compound; symmetry; case; theory; remark; computed band-gap energy [eV]; lab value
Al3AuCa3Ge2; P-62m; -; optB88-vdW; -; 0.00; -
(10-10) Bi2La3Se surface; P-3m1; 7.8 Å film; HSE06; -; 0.00; -
CuNbRh2; P4/mmm; on the lattice of ZrRh2Cu; vdW-DF3-opt1; -; 0.00; -
BrF2NaSn; P2_1/m; -; HSE06; -; 4.14; -
C15H15NO2; P-1; -; HSE06; -; 2.35; -
wurtzite-stannite copper zinc silicon sulfide; -; -; PBE+D3; -; 1.43; band gap = 3.25 eV (orthorhombic, wurtzite-derived)
Cd2KP2Rb; P-3m1; -; HSE06; -; 1.06; -
LaFeO3; Imma; -0.8% biaxial strain in the (001) plane; HSE06; doubtful; 1.79; -
Bi4La5Sb; I4/m; -; r2SCAN; -; 0.00; -
PRu6Sn5; Immm; -; HSEsol; -; 0.00; -
MoNb3Se8; Pm; -; HSE06; -; 0.38; -
hafnium triselenide; P2_1/m; -3% biaxial strain in the (001) plane, other dimensions held; r2SCAN; -; 0.00; unstrained HfSe3 (P21/m): band gap = 1.02 eV